rubidium antimonide (RbSb) (space group P212121)
functional: optB88-vdW
average volume per atom: 42.3 Å³ per atom
observed: volume 42.17 Å³/atom (diffraction)

SrFeF6 (space group R-3m)
functional: r²SCAN+U
average volume per atom: 12.5 Å³ per atom

cerium platinum antimonide (CePtSb) (space group F-43m)
functional: r²SCAN+rVV10
average volume per atom: 25.4 Å³ per atom

intermetallic Nb3Mn5Co3Al (space group P3m1)
functional: HSEsol
average volume per atom: 11.9 Å³ per atom

Cd3BeS4 (space group Pmn21)
functional: r2SCAN
average volume per atom: 22.1 Å³ per atom

calcium fluoride (CaF2) (space group Fm-3m), uniaxially strained by -1% along [110]
functional: WC
average volume per atom: 13.2 Å³ per atom
observed: unstrained CaF2 (Fm-3m): volume 13.58 Å³/atom (diffraction)

intermetallic Ru2FeAl (space group Fm-3m), +0.8% biaxial strain parallel to (110)
functional: MACE-MPA-0 (machine-learned potential)
remark: not the ground state
average volume per atom: 13.6 Å³ per atom

lanthanum rhodium gallium phosphide (La2Rh4GaP3) (space group P-4m2)
functional: r2SCAN
average volume per atom: 17.2 Å³ per atom

LiCrTe2 (space group P-3m1)
functional: TPSS
average volume per atom: 22.8 Å³ per atom

neptunium zinc phosphide (NpZn3P3) (space group P63/mmc)
functional: r2SCAN
average volume per atom: 19.6 Å³ per atom

ScAlPAs (space group R3m)
functional: MACE-MPA-0+D3(BJ) (machine-learned potential)
average volume per atom: 24.0 Å³ per atom

intermetallic Dy2CuAu (space group Fm-3m)
functional: optPBE-vdW
average volume per atom: 23.0 Å³ per atom

InGaTe2 (space group P3m1), +1.2% biaxial strain in the (0001) plane
functional: PET-OMat-S+D3(BJ) (machine-learned potential)
average volume per atom: 32.9 Å³ per atom

tantalum beryllium boride (TaBeB) (space group P-6m2)
functional: r2SCAN
average volume per atom: 9.9 Å³ per atom

In3SbO7 (space group Cmcm)
functional: r2SCAN
average volume per atom: 12.2 Å³ per atom

calcium gallium tin nitride (Ca2GaSnN3) (space group P-1)
functional: r2SCAN
average volume per atom: 15.2 Å³ per atom